Mo2Ag3CuTe8 (space group No. 22), (010) in-plane biaxial strain of +2%, no out-of-plane cell relaxation by HSE06 → theoretical energy gap 0.59 eV
Zn4Te3Se (space group No. 215) by r2SCAN and r2SCAN+rVV10 → optical permittivity ε_opt 7.52, ionic contribution to the dielectric constant 2.69, index of refraction 2.74, linear birefringence 0.000, reflectance R (hν < E_g) 0.217, optical polarizability 34.9 Å³ per formula unit
P63/mmc Tl(0001) on Fm-3m Cu(100) by r2SCAN+rVV10 → interfacial work of separation 1.87 J m⁻², shortest distance across the interface 2.63 Å, contact potential difference Φ(film) − Φ(substrate) -0.839 eV
Ta5TiC3 (space group No. 12) by r2SCAN → Ti-site V_zz 6.38 ×10²¹ V/m², asymmetry parameter η of the Ti EFG tensor 0.77, size of the Ti NMR quadrupolar coupling C_Q 38.1 MHz, position of the highest-frequency peak in the titanium NQR spectrum 7.66 MHz
RuNb5Ta4 (space group No. 123) by r2SCAN → partial DOS of Ta 5d states at E_F per eV and Ta atom 0.93, partial DOS of Nb 4d states at E_F per eV and Nb atom 0.91, partial DOS of Ru 4d states at E_F per eV and Ru atom 0.45
yttrium aluminium monoclinic (space group No. 14), point defect Vac(Al), 4e site (0.09, 0.68, 0.38) by HSE06 (remark: further charges may be stable) → E(0/-) - E_VBM 2.21 eV, E_CBM - E(0/-) 3.91 eV, E(-/3-) - E_VBM 2.70 eV, E_CBM - E(-/3-) 3.42 eV
Nb3Se4 (space group P63/m), at 300 K by r2SCAN (remark: metallic, and in good metals electrons carry most of the heat; the lattice part leaves out scattering by electrons, so may be too high) → κ_e (Wiedemann–Franz, 300 K) 1.9 W/(m·K), lattice component of thermal conductivity (κ_l) 4.7 W/(m·K), isotopically pure κ_ph 4.8 W/(m·K), phonon thermal conductivity for a grain size of 100 nm 3.2 W/(m·K), lattice thermal diffusivity (D_lat) 2.7 mm²/s, C_V 1.76 MJ/(m³ K), C_v-weighted anharmonic phonon linewidth as % of frequency 0.93
Sn2Ru2Mg (space group No. 127) by r2SCAN → real part of the dielectric constant at a wavelength of 633 nm 2.3, ε_2 at 633 nm 14
P3221 SiO2(10-10) on R-3c IrF3(01-12) by r2SCAN+rVV10 → shortest distance across the interface 1.65 Å
Lu2Sc6SbAs7 (space group Imm2), -2% uniaxial strain along [010] by PBEsol → energy relative to the unstrained structure 5.513 meV/atom, uniaxial stress (+ tensile, − compressive) -4.405 GPa
disodium tin trioxide (space group No. 12) by HSE06 → theoretical energy gap 4.39 eV [experiment: Na2SnO3 (C2/c): band gap 4.2 eV (powder, diffuse reflectance at room temperature)]
In2Mg6N (space group No. 225) by r2SCAN → pressure coefficient of the highest-frequency mode 9.9 cm-1/GPa, −d ln ω_max/d ln V 1.23, minimum mode Grüneisen parameter γ_min (ω ≥ 50 cm-1) 1.2, bulk modulus (K) 55 GPa